First-principles data

LiHfNS [R-3m] by DFT (r2SCAN) => formation energy -1.76 eV/atom
Mg2CaN2 [P-3m1] by DFT (LDA) => calculated band gap 2.36 eV [lab value: band gap 3.2 eV (trigonal P-3m1, powder, 300 K, diffuse reflectance)]
Os5CeB3 [Pm] by DFT (r2SCAN) => bulk modulus 273 GPa
K2SiTeO6 [R3] by DFT (r2SCAN) => density 4.05 g/cm³, energy above competing phases 66 meV/atom, cohesive energy 4.50 eV/atom